Formula	Space group	Case	experiment	Functional	Calculated energy gap [eV]
CsCl-type RhIn	-	-0.5% isotropic strain within the (110) plane	-	LDA	0.00
KVHSe2O7	P21/m	-	-	HSE06	3.70
Ag4BiZn7In4Te16	I-4, tetragonal	-	-	HSEsol	0.00
PdSi4P4	P1, triclinic	-	-	HSE06	0.28
stannite Cu2HgSnSe4	-	-	band gap 0.17 eV (tetragonal)	r2SCAN	0.00
Ca4Ti3O10	I4/mmm, tetragonal	P = 5 GPa	-	HSE06	3.42
MnFe3N4	P4mm	-	-	r2SCAN	0.00
LaPaO4	R-3m, rhombohedral	-	-	HSE06	4.97
LaAuS2	P21/m, monoclinic	+3.6% uniaxial strain parallel to [100]	-	HSE06	2.29
rock-salt SrTe	Fm-3m	-	smallest direct gap 3.6 eV (optical spectroscopy)	HSE06	2.44
Ba5GaRu2O11	Pnma, orthorhombic	-	-	r2SCAN	0.65
Ca8Hf3GeO16	P21/m, monoclinic	-	-	HSEsol	5.27